{"compound": "dolomite CaMgC2O6", "system": "at 12 GPa", "method": "DFT-PBEsol", "lowest ω_opt(Γ) (< 0 if imaginary) [1/cm]": 116.7}
{"compound": "LaCoSb2", "space_group": "P4/nmm", "system": "(110) surface", "method": "r2SCAN+rVV10", "work function [eV]": 3.7}
{"compound": "LuTl3", "space_group": "#221", "method": "DFT-PBEsol", "average volume per atom [Å^3/atom]": 25, "measured": "volume 25.18 Å³/atom (diffraction)"}
{"compound": "Os3As2P4", "space_group": "#31", "method": "DFT (r2SCAN)", "incompressibility [GPa]": 207}
{"compound": "Re3BeAlSi4", "space_group": "#129", "method": "DFT (LDA)", "absorption length at 30.4 nm (TDDFT) [nm]": 69.3, "absorption length at 58.4 nm (TDDFT) [nm]": 10.9, "30.4 nm reflectivity calculated with time-dependent DFT [%]": 0.34, "58.4 nm reflectivity calculated with time-dependent DFT [%]": 43.7}
{"compound": "infinite-layer CaCuO2", "method": "DFT (LDA)", "formation energy from the elements [eV atom⁻¹]": -2.2}
{"compound": "NaMoF4", "space_group": "#14", "method": "DFT (r2SCAN)", "largest altermagnetic splitting between spin-up and spin-down bands [eV]": 0.06, "average altermagnetic spin splitting [eV]": 0.016, "stabilization energy of the best altermagnetic state over the best non-altermagnetic state [meV per magnetic atom]": 0.0}
{"compound": "LaNi2Sb2", "space_group": "#129", "method": "r2SCAN+rVV10", "computed band-gap energy [eV]": 0.0}
{"compound": "LiBa2CuP2", "space_group": "Pnma", "method": "DFT (r2SCAN)", "electronic dielectric constant": 9.09, "frequency of the softest optical mode at the Brillouin-zone center [1/cm]": 63, "maximum zone-center phonon frequency with LO-TO splitting [1/cm]": 389}
{"compound": "Na2PbMgO4", "space_group": "P2/m", "method": "DFT (r2SCAN)", "Fröhlich α_e": 1.53, "electron Fröhlich polaron binding energy E_pol [meV]": 97.9, "hole Fröhlich coupling constant α": 4.78, "large hole polaron binding energy [meV]": 320.6, "⟨ħω_LO⟩ [meV]": 63, "high-frequency dielectric constant ε_∞ used in the polaron model": 3.69}
{"compound": "ScAlSi2O7", "space_group": "#5", "system": "-0.75% biaxial strain in the (100) plane", "method": "hybrid DFT (HSE06)", "computed band-gap energy [eV]": 6.5}
{"compound": "ZnNbVO6", "space_group": "Cm", "method": "DFT (r2SCAN)", "highest Γ-point phonon frequency without LO–TO splitting [1/cm]": 939}